Computed values

Calculations on VO(PO4) (P4/nmm) with r2SCAN+rVV10 yield a volume of 11 Å³/atom. Measurements on VO(PO4) (Pnma) find a volume of 11.87 Å³/atom (diffraction).

Calculations on Al1 Co1 Fe3 Ti3 (R3m) with HSE06 hybrid DFT yield a calculated least direct gap of 0.64 eV.

Calculations on Ba2 Hg1 Pd2 (Immm) with r2SCAN+rVV10 yield a formation energy of -0.6 eV/atom.

Calculations on Cd1 Na2 Se2 (I-42d) with r2SCAN+rVV10 yield a volume of 25 Å³/atom.

With DFT (PBEsol), we obtain for ordered Si0.5Sn0.5 (Pmma) ((001) plane strained biaxially by -0.8%) a lattice constant a of 4.120 Å, a lattice constant b of 4.215 Å, a lattice constant c of 6.070 Å, a density of 4.625 g/cm³, a mean distance to the nearest neighbour of 2.499 Å and a shortest distance from Si to its first shell of neighbours of 2.417 Å.

Calculations on an isolated sheet of titanium disulfide (P-3m1) (number of layers: 3) with PBE+D3(BJ) yield a cleavage energy of 0.6 J/m2.

Calculations on zinc metasilicate (Imm2) with PBE0 yield a calculated widest gap near the Fermi level of 4.869 eV and a calculated gap between filled and empty levels of 4.869 eV.

Calculations on Ag1 Na1 Sb1 (F-43m) with r2SCAN meta-GGA yield a density of 5.71 g/cm³, an energy above competing phases of 106 meV/atom, a cohesive energy of 2.36 eV/atom and a states at Fermi level of 0.54 per eV per atom.